Simulation summary

| formula | space group | case | functional | remark | result | expt. |
|---|---|---|---|---|---|---|
| Ca2LuSe3 | P-3m1 | - | r²SCAN | - | L* (CIELAB colour) 31; CIELAB red-green coordinate a* 1; yellowness (b*) -18; CIE 1976 a,b chroma 18 | - |
| BaCa5As4 | C2/m | - | r2SCAN+rVV10 | has imaginary modes; without LO-TO splitting | ω_max(Γ) 254 cm⁻¹ | - |
| Hf2 N2 O1 | P1 | nitrogen vacancy, Wyckoff site 1a, (x, y, z) = (0.98, 0.2, 0.92), atomic chemical potentials minimizing the defect formation energy | r2SCAN with HSE06 band edges | further charges may be stable | defect formation energy ΔHD,q (q = +3, EF = EV) -3.19 eV; defect formation energy ΔHD,q (q = +2, EF = EV) -1.94 eV | - |
| SrMn(SO4)2 | R-3 | - | r2SCAN+U | - | elastic stiffness C11 120 GPa; elastic stiffness C12 47.8 GPa; elastic stiffness C13 43.2 GPa; elastic stiffness C33 80.5 GPa; elastic stiffness C44 40.7 GPa; elastic stiffness C14 9.7 GPa | - |
| La5 Ni1 Te2 | Pbam | - | r2SCAN+rVV10 | - | La 5d PDOS at EF (states/eV/La atom) 1.12; La 4f PDOS at EF (states/eV/La atom) 0.13; Ni 3d PDOS at EF (states/eV/Ni atom) 0.47; Te 5s PDOS at EF (states/eV/Te atom) 0.010; Te 5p PDOS at EF (states/eV/Te atom) 0.081 | - |
| Pd3 Te4 V1 | P-43m | - | r2SCAN+rVV10 | - | EFG asymmetry parameter η at the Te site 0.00 | - |
| Y3BO6 (yttrium oxyborate) | Pnma | - | r²SCAN | - | magnetization M 0.00 μB/atom | - |
| SrSO4 | I41/a | - | r²SCAN | - | distance to the convex hull 37 meV atom⁻¹; cohesive energy per atom 5.07 eV per atom; mass density 3.98 g/cm³ | SrSO4 (Pnma): density = 3.96 g/cm³ (288 to 298 K) |
| TiZnGaAl | Pmmm | - | r²SCAN | - | unscreened Drude plasma energy 5.20 eV; lowest bare plasma energy over all polarisations 5.09 eV; lowest plasmon frequency 15.72 eV; solar absorptance of an opaque sample 48 %; visible transmittance T_vis at a film thickness of 10 nm 20 %; bandwidth of hyperbolic dispersion 0.00 eV | - |
| Pb5 Sr1 Te6 | C2/m | - | r2SCAN+SOC | - | mean atomic volume 35.4 Å³ per atom | - |
| Ga2 Y3 | P4/mbm | - | r²SCAN | - | real part of the dielectric constant at a wavelength of 633 nm -7.6; ε″(633 nm) 12 | - |
| GaAsO4 | I-4 | - | r²SCAN | - | distance to the convex hull 15 meV atom⁻¹; cohesive energy per atom 4.48 eV per atom; mass density 3.57 g/cm³ | GaAsO4 (hexagonal, P3121): density = 4.2 g/cm³ |
| Bi6 Ir1 Ru1 | C2/m | - | r2SCAN+rVV10 | - | plasma frequency 2.25 eV; root mean square (RMS) electron velocity on the Fermi surface 2.38 ×10⁵ m/s; λ × ρ0 27.1 ×10⁻¹⁶ Ω m²; ħω_p,min 2.20 eV; maximum Drude plasma frequency 2.34 eV; resistivity scaling figure of merit ρλ for the best axis 25.1 ×10⁻¹⁶ Ω m² | - |
| Cr1 Pt2 Rh1 | I-4m2 | - | r²SCAN | - | Cr 3d PDOS at EF (states/eV/Cr atom) 0.89; Rh 4d PDOS at EF (states/eV/Rh atom) 1.30; Pt 5d PDOS at EF (states/eV/Pt atom) 0.84 | - |
| Lu2 Nb1 O8 V1 | I-4m2 | - | PBEsol | - | direction-averaged hole mass mh (harmonic mean) 4.606 mₑ | - |
| SiI2Br | C2/m | - | r2SCAN+rVV10 shifted to the HSE06 gap | - | static index of refraction (electronic only) 2.00; optical dielectric constant 4.01; refractive index n (λ = 589 nm) 2.07; long-wavelength birefringence 0.215; refractive-index anisotropy at 589 nm 0.246; Abbe number 19 | - |
| NiAsS | P213 | - | r²SCAN | - | plasma frequency 2.96 eV; root mean square (RMS) electron velocity on the Fermi surface 3.19 ×10⁵ m/s; λ × ρ0 19.7 ×10⁻¹⁶ Ω m²; spin polarization of the current -12 % | - |
| B2 Hf1 Ni5 O10 | Pnma | - | r2SCAN+U | - | elastic stiffness C11 309 GPa; elastic stiffness C12 114 GPa; elastic stiffness C13 131 GPa; elastic stiffness C22 257 GPa; elastic stiffness C23 104 GPa; elastic stiffness C33 374 GPa | - |
| Co1 H5 Rb2 | P4/mmm | - | r²SCAN | - | mean atomic volume 16.1 Å³ per atom | - |
| Al4 Ba2 Ga1 Ge3 | P-4m2 | - | r²SCAN | - | reflectance at 450 nm 56 %; reflectance at 550 nm 57 %; reflectance at 633 nm 54 %; reflectance at 650 nm 54 % | - |
| FeO (iron(II) oxide) | Fm-3m | - | vdW-DF2 | - | μ_spin(Fe) 3.37 μB | ordered moment = 4.03 μB (for Fe, for the composition Fe₀.₉₉O, at 8 K, by neutron diffraction, on a powder) |
| As1 Ru1 Se1 | P21 | arsenic vacancy, on the 2a site, fractional coordinates 0.35, 0.63, 0.38 | r2SCAN with HSE06 band edges | - | (1-/0) acceptor level above the valence band 0.91 eV; (1-/0) acceptor level below the conduction band 0.78 eV | - |
| SrAu4Bi | F-43m | - | r²SCAN | - | reflectance at 450 nm 57 %; reflectance at 550 nm 57 %; reflectance at 633 nm 52 %; reflectance at 650 nm 54 % | - |
| Bi1 Sc6 Se5 | C2/m | - | r²SCAN | - | shear elastic modulus 43.8 GPa; Young's modulus E 112 GPa; Poisson ratio 0.27; mass density 5.63 g/cm³; bulk modulus (K) 82.0 GPa; elastic anisotropy (universal index) 1.5 | - |